Simulation summary

Crystal & Space group & System & observed & Functional & Result \\
\hline
beta-Y2Si2O7 & C2/m & temperature: 300 & thermal conductivity 6.5 W/(m K) (polycrystal, 295 K, TDTR on single grains) & HSE06 & largest principal value of the lattice thermal conductivity tensor at 300 K (HSE06, phonon BTE) 11.45 W/(m·K); direction-averaged LTC in the isotopically pure limit at 300 K (phonon BTE at the HSE06 level) 9.45 W/(m·K); 4-phonon scattering normalised by total scattering for heat-transporting modes at 300 K (phonon Boltzmann equation, HSE06 hybrid DFT) 13.0 %; Λ at κ_cum/κL = 0.5 (HSE06 phonon BTE, 300 K) 47.3 nm; lattice thermal conductivity along the a axis at 300 K from the Boltzmann transport equation with HSE06 11.41 W/(m·K); κ_lat along the b axis at 300 K from the phonon Boltzmann equation in HSE06 7.31 W/(m·K) \\
CaSi2O5 & No. 55 & - & - & HSE06 & largest principal value of the lattice thermal conductivity tensor at 300 K (HSE06, phonon BTE) 19.08 W/(m·K) \\